Computed values

1. a-Si₀.₆₆Zn₀.₁₈Al₀.₁₆O₁.₇₄: r2SCAN+rVV10 (remark: a learned potential made the glass; this method failed its lab check; its conductivities tend to be low) kAF (T = 100 K) 0.436 W/(m·K), kAF (T = 150 K) 0.604 W/(m·K), kAF (T = 200 K) 0.722 W/(m·K), kAF (T = 250 K) 0.807 W/(m·K), kAF (T = 400 K) 0.959 W/(m·K), kAF (T = 500 K) 1.01 W/(m·K)
2. Ca8Ag2Sn in C2/m: DFT (r2SCAN) Fermi-level DOS including spin-orbit effects 0.56 per eV per atom
3. Ni₂PtIn in I4/mmm: DFT (r2SCAN) Ni 3d PDOS at EF (states/eV/Ni atom) 0.88, Pt 5d PDOS at EF (states/eV/Pt atom) 0.64, In 5s PDOS at EF (states/eV/In atom) 0.032, In 5p PDOS at EF (states/eV/In atom) 0.20
4. IrGa on N-terminated diamond(001): DFT (r2SCAN) interfacial energy 3.17 J/m²
5. TiTaWGa in P4/nmm: DFT (r2SCAN) density 12.20 g/cc, signed distance to the hull of all other phases (positive above) 188 meV/atom, atomization energy per atom 6.01 eV atom⁻¹, electronic density of states at the Fermi level N(EF) 0.58 per eV per atom
6. SrBON in P2₁/c: DFT (r2SCAN) cell volume per atom 12.8 Å³ per atom [experiment: volume = 12.76 Å³/atom (diffraction)]
7. TlAlO₂ in R32: DFT (r2SCAN) mean Bader charge on thallium atoms 0.71 e, mean Bader charge on aluminum atoms 2.57 e, mean Bader charge on oxygen atoms -1.64 e
8. MgZn(TeO₃)₂ in C2/c: DFT (r2SCAN) dNN(Te–O) 1.86 angstrom, dNN(Zn–O) 1.90 angstrom, dNN(Mg–O) 2.00 angstrom
9. Ti₃NSe in Cmcm: DFT (r2SCAN) electric field gradient Vzz at N -1.96 ×10²¹ V/m², EFG asymmetry parameter η at the N site 0.25, abs(CQ) for N 0.971 MHz, maximum nitrogen nuclear quadrupole resonance (NQR) frequency 0.789 MHz, electric field gradient Vzz at Se -7.76 ×10²¹ V/m², EFG asymmetry parameter η at the Se site 0.50
10. NdCuGe2 in Cmcm: DFT (r2SCAN) electric field gradient Vzz at Cu 0.40 ×10²¹ V/m², EFG asymmetry parameter η at the Cu site 0.64, abs(CQ) for Cu 2.13 MHz, maximum copper nuclear quadrupole resonance (NQR) frequency 1.13 MHz
11. Ag₃ZnF₇ in Cm: DFT (r2SCAN) convex hull distance ΔE_hull 63 meV/atom, atomization energy per atom 3.06 eV atom⁻¹, density 5.81 g/cc
12. CsIBr₄ in C2/c: r2SCAN+rVV10 computed band-gap energy 2.15 eV
13. LaEuPd₂ in Amm2: DFT (r2SCAN) ΔHf -0.78 eV atom⁻¹
14. Ti2WB5 in Cmcm: DFT (r2SCAN) bulk modulus K 289 GPa
15. BaTaSbO6 in P-31c, at 300 K: DFT (r2SCAN) cutoff frequency for 50% of the phonon heat transport in 100 nm grains 60 cm⁻¹, cutoff frequency for 90% of the phonon heat transport in 100 nm grains 225 cm⁻¹
16. orthorhombic tantalum(V) nitride, +2.25% shear, axes [001] and [010]: hybrid DFT (HSE06) computed band-gap energy 2.22 eV
17. Y2Cu2O2TeSe in P4mm: DFT (r2SCAN) elastic tensor component C11 181 GPa, elastic tensor component C12 46.9 GPa, elastic tensor component C13 55.9 GPa, elastic tensor component C33 113 GPa, elastic tensor component C44 22.3 GPa, elastic tensor component C66 44.0 GPa
18. Ru2Zn6Ga in C2/m: DFT (r2SCAN) ρλ along the worst axis 44.0 ×10⁻¹⁶ Ω m²
19. NaZn₃(H₂AsO₄)(AsO₄)₂ in C2/c: DFT (r2SCAN) linear pressure coefficient of Eg 34.5 meV/GPa, computed bandgap volume deformation potential αV -3.80 eV, computed direct-gap volume deformation potential aV -3.87 eV, bulk modulus (K) 110 GPa
20. ThZr5Ni2 in P21/m: DFT (r2SCAN) cell volume per atom 20.9 Å³ per atom
21. K₄MnNp₃O₁₂ in Im3̄m: r2SCAN+U convex hull distance ΔE_hull 13 meV/atom, density 6.18 g/cc
22. Au₂S (gold(I) sulfide) in Pn3̄m: r2SCAN+SOC energy separation between the VBM and the split-off band 0.42 eV, valence-band spin splitting 0.00 meV, α (VB spin splitting) 0.00 eV Å, conduction-band spin splitting 0.00 meV, conduction band spin splitting parameter αc 0.00 eV Å
23. C12H12N2Te2 in P-1, +3% uniaxial strain along [001], other dimensions held: r2SCANh computed Eg (direct) 2.146 eV
24. ScAuSb₂ in Cm: DFT (r2SCAN) (remark: metallic, and in good metals electrons carry most of the heat) bulk/shear modulus ratio 3.31, longitudinal wave speed cL 3.60 km s⁻¹, sound velocity vT (shear mode) 1.67 km s⁻¹, average elastic wave velocity vm 1.88 km s⁻¹, Debye temperature 197 K, κL,min 0.48 W/(m·K)